Calculated properties

We ran r²SCANh on orthorhombic neodymium scandate (space group Pnma) (remark: of the electrons alone, at long wavelengths) and found that its refractive index is 2.08 and its birefringence is 0.0518. In the lab, NdScO3 (Pnma) shows a refractive index of 2.15 (film, ellipsometry at 400 nm).
We ran HSE06 + SOC on free holes in trigonal Ag2SrBaP2 (space group P-3m1) and found that its highest power factor over relaxation time (300 K) is 5.3 ×10¹⁰ W/(m K² s), its highest power factor over relaxation time (600 K) is 14 ×10¹⁰ W/(m K² s) and its highest power factor over relaxation time (900 K) is 25 ×10¹⁰ W/(m K² s).
When tetragonal PbNi2Dy2 (space group P4/mbm) is calculated with DFT-PBEsol (remark: 4f moments left out), the net magnetic moment is 0.0 μB per atom.
We ran DFT-r2SCAN on orthorhombic Tl2Gd (space group Cmmm) and found that its bulk modulus is 54 GPa.
We ran rVV10 on Cr3Si-type PtTi3 (under 4.5 GPa pressure) and found that its lowest optical phonon at the zone centre (negative if imaginary) is 114.6 cm⁻¹.
When GeSb3Te6 (space group P21/m) is calculated with r²SCAN+rVV10, the states at the Fermi level is 0.34 per eV per atom.
We ran r²SCAN with HSE06 band edges on F incorporated on the S sublattice in kesterite copper zinc germanium sulfide (remark: further charges may be stable) and found that its transition level above valence band (+1/-1) is 0.98 eV and its transition level below conduction band (+1/-1) is 0.92 eV.
When orthorhombic PdBaSb2 (space group Cmcm) is calculated with DFT-r2SCAN, the highest phonon energy is 20 meV.
We ran DFT-PBEsol on Sn3Ge2C (space group I-4m2) (-1% uniaxial strain along [001]) and found that its lowest optical phonon at the zone centre (negative if imaginary) is 43.38 cm⁻¹.
We ran DD-RSH-CAM on a Hf antisite on the La site in orthorhombic Hf2CuLaN4 (space group Cmcm) (remark: further charges may be stable) and found that its transition level above valence band (+1/0) is 1.02 eV and its transition level below conduction band (+1/0) is 0.00 eV.
When tetragonal Pt12Y3Sb (space group P4/mmm) is calculated with DFT-r2SCAN, the elastic constant (C11) is 255 GPa, the elastic constant (C12) is 161 GPa, the elastic constant (C13) is 161 GPa, the elastic constant (C33) is 256 GPa, the elastic constant (C44) is 83.1 GPa and the elastic constant (C66) is 83.1 GPa.
When orthorhombic Bi2Ca (space group Cmcm) is calculated with r²SCAN+rVV10, the lattice constant a is 4.734 Å, the lattice constant b is 17.195 Å and the lattice constant c is 4.503 Å. In the lab, it shows a = 4.696, b = 17.081, c = 4.611 Å (orthorhombic ZrSi2 type, 300 K, powder XRD, on the paper's own axes).
When C8H23Cl2N3V (space group Cc) is calculated with r²SCAN+rVV10, the calculated band gap is 2.3 eV.
When hexagonal CuZr3Sc3Te2 (space group P-62m) is calculated with DFT-r2SCAN, the nearest neighbours (Sc–Cu) is 2.63 Å and the nearest neighbours (Zr–Te) is 2.99 Å.
When monoclinic Sn2AlAg3Sr6 (space group C2) (ε_[001] = +1%, uniaxial) is calculated with DFT-PBEsol, the lowest optical phonon at the zone centre (negative if imaginary) is 26.50 cm⁻¹.
When tetragonal Ga3ZnAu4Ca2 (space group P-4m2) is calculated with DFT-r2SCAN, the width of hyperbolic range is 0.00 eV and the mean interband ε2 from 800 to 2500 nm is 39.
When LiPbAcTe3 (space group P21/m) is calculated with r²SCAN+rVV10, the energy above hull is 48 meV/atom, the cohesive energy is 3.89 eV/atom, the density is 6.72 g/cm³ and the formation energy with spin-orbit coupling is -1.171 eV/atom.
We ran DFT-HSE06 on HfNiP (space group P-6m2) (+2.4% biaxial strain in the (0001) plane) and found that its lowest optical phonon at the zone centre (negative if imaginary) is 137.2 cm⁻¹.
We ran DFT-r2SCAN on the (102) surface of orthorhombic strontium zinc oxide (space group Pnma) (outermost layer SrO, subsurface Sr) and found that its outer atoms move out from slab middle (Sr) is -0.24 Å and its outer atoms move out from slab middle (O) is -0.12 Å.
When TbCrTeO6 (space group P-31c) (at 600 K) is calculated with r²SCAN+U, the cubic forces at classical thermal displacements percent of harmonic is 19, the four phonon percent of heat carrying phonons scattering is 8 and the tunnelling percent of conductivity is 8.
We ran DFT-r2SCAN on Sr2Bi2O2S3 (space group C2/m) and found that its mean longitudinal polar phonon is 32 meV.
When monoclinic PdY4PSe2 (space group P2/m) is calculated with DFT-r2SCAN, the interband ε2 (0.5 eV) is 46, the interband ε2 (0.75 eV) is 32, the interband ε2 (1 eV) is 16, the interband ε2 (1.25 eV) is 9.2, the interband ε2 (1.5 eV) is 6.4 and the interband ε2 (2 eV) is 3.3.
When a neutral C vacancy defect (site 3 of 5) in triclinic NbTaC2 (space group P-1) (32-atom cell, μi = μi(pure element)) is calculated with PET-OMat-S (machine-learned potential), the formation energy is 0.2 eV.
When monoclinic Cu6Se2S (space group C2/m) is calculated with DFT-r2SCAN, the electrons per atom (filled shells, Cu 3d) is 9.8, the band centre from the Fermi level (filled shells, Cu 3d) is -3.09 eV, the electrons per atom (filled shells, Se 4p) is 4.8, the band centre from the Fermi level (filled shells, Se 4p) is -4.12 eV, the electrons per atom (filled shells, S 3p) is 5.0 and the band centre from the Fermi level (filled shells, S 3p) is -5.16 eV.
We ran DFT-r2SCAN on tetragonal ZnCu2O4 (space group I41/a) and found that its shear modulus is 56.3 GPa, its Young's modulus is 150 GPa, its Poisson ratio is 0.33, its density is 6.30 g/cm³, its hydrostatic bulk modulus is 146 GPa and its universal anisotropy index is 0.95.
When cubic AlIrTaLi (space group F-43m) is calculated with PET-OMat-S (machine-learned potential), the lowest optical phonon at the zone centre (negative if imaginary) is 170.3 cm⁻¹.
We ran DFT-r2SCAN on CrIr3 (space group Pm-3m) and found that its volume is 14 Å³ per atom.
When the Ag(110) [Fm-3m]/LiZnP(110) [F-43m] interface, fit 2 is calculated with r²SCAN+rVV10 (remark: this method failed a lab check: work of separation), the work of separation is 1.13 J/m².
We ran DFT-r2SCAN on monoclinic Zn11PdSc (space group C2/m) and found that its permittivity at 633 nm (ε1) is -6.9 and its permittivity at 633 nm (ε2) is 19.
When triclinic UH4C8O6 (space group P-1) is calculated with r²SCAN+rVV10, the energy above hull is 165 meV/atom, the cohesive energy is 5.94 eV/atom, the density is 3.31 g/cm³ and the formation energy with spin-orbit coupling is -0.989 eV/atom.
When a KI(100) [Fm-3m]/C(100) [Fd-3m] stack is calculated with r²SCAN+rVV10 with HSE06 band edges, the valence offset (film less substrate) is 0.10 eV and the conduction offset (film less substrate) is -0.49 eV.
We ran DFT-r2SCAN on orthorhombic PdFeSi (space group Pnma) and found that its density is 8.09 g/cm³, its energy above competing phases is 113 meV/atom, its cohesive energy is 4.82 eV/atom and its states at Fermi level is 0.19 per eV per atom.